Calculated properties

r²SCAN gives LaRe2Si2 (space group I4/mmm) a magnetic moment per atom of 0.00 μB per atom. HSE06 predicts that trigonal Sc2Sb3Te3Br9 (space group P31m) has a theoretical smallest direct band-gap energy E_g,dir of 2.18 eV. r²SCAN gives BN (space group F-43m) a high-frequency relative permittivity of 4.45. In experiments on it, the electronic permittivity is 4.5. r2SCAN+rVV10 gives TiVO4 (space group Cmc21) (remark: the magnetic order is undecided) a maximum local magnetic moment of 0.70 μB and a magnetisation μ_0M of 0.17 T. self-consistent phonons (a learned potential corrected by PBEsol, on DFT's structure as the potential relaxed it when warm) predicts that Sc2O2Se (space group P-3m1) (temperature: 300) has a minimum static SCPH frequency in the superlattice at 300 K with a PBEsol-corrected potential of 53 cm⁻¹, a static frequency of the softest cell-doubling phonon at 300 K (SCPH, PBEsol-corrected potential) of 97 cm⁻¹, a static frequency of the lowest zone-center optical phonon at 300 K (SCPH, PBEsol-corrected potential) of 146 cm⁻¹, a static SCPH frequency of the lowest Γ-point optical mode (when that mode is polar) at 300 K with a PBEsol-corrected potential of 146 cm⁻¹, a 300 K anharmonicity metric σ computed by SCPH with a machine-learned force field corrected to PBEsol of 0.22 and a SCPH volume V at T = 300 K using an interatomic potential corrected to PBEsol of 14.17 A^3/atom. r²SCAN predicts that Y3SnC (space group Pm-3m) has a solar absorptance of a flat surface of 56 %, a −ε′/ε″ (532 nm) of 0.00, a 532 nm reflectivity of 42 %, a visible light transmission (VLT) at 10 nm film thickness of 32 % and a reflectance difference between polarizations at 532 nm of 0 points. r2SCAN+rVV10 predicts that orthorhombic potassium tin tribromide (space group Pna2_1) has a heat of formation of -1.29 eV per atom. r²SCAN predicts that HfMnIr2 (space group Pmmm) has a crystallographic density D_x of 16.30 g/cc, a formation energy with respect to competing phases of 36 meV per atom, a cohesive energy of 6.75 eV per atom and a DOS at the Fermi level of 0.27 per eV per atom. PBE predicts that monoclinic CaSiH6 (space group C2/c) has a mean atomic volume of 8.7 A^3/atom. r²SCAN predicts that TcRhGeAs (space group Pmn21) has a crystallographic density D_x of 9.48 g/cc, a cohesive energy of 4.94 eV per atom and a DOS at the Fermi level of 0.662 per eV per atom. mBJ gives rhombohedral LiMg4Sb3 (space group R-3m) a theoretical difference between the lowest direct gap and the fundamental band gap in mBJ of 0.81 eV. the free ion's multiplets predicts that orthorhombic europium(III) arsenate (space group Cmcm) has an effective magnetic moment of the free f ion at 300 K of 3.1 μB.